{"compound": "MgO2", "space_group": "Pa-3", "method": "r2SCAN", "mass per unit volume [g cm⁻³]": 3.31, "signed distance to the hull of all other phases (positive above) [meV atom⁻¹]": 121, "energy of cohesion [eV atom⁻¹]": 4.33, "observed": "density 3.3 g/cm³, cohesive energy 303.6 kcal/mol (single crystal, atomization enthalpy at 298.15 K)"}
{"compound": "hexagonal ZnS", "system": "+0.8% uniaxial strain along [0001]", "method": "SevenNet-0 (machine-learned potential)", "volume [Å³ per atom]": 20.3, "observed": "unstrained ZnS (P63mc): volume 19.81 Å³/atom (diffraction)"}
{"compound": "isolated Zr atom in bulk Al subjected to +0.5 GPa at 520 °C", "method": "PBEsol barriers and modes in the five-frequency model", "remark": "positive pressure is hydrostatic tension", "solute diffusion coefficient as log₁₀ D (D in cm²/s)": -13.52}
{"compound": "HgCdSe2", "space_group": "P3m1", "system": "+1.5% shear strain between [1-100] and [0001]", "method": "PBEsol", "mean distance to the closest neighbouring atom [Å]": 2.646, "minimum first-shell distance around Cd [Å]": 2.640, "longest Cd bond length in the first coordination shell [Å]": 2.650}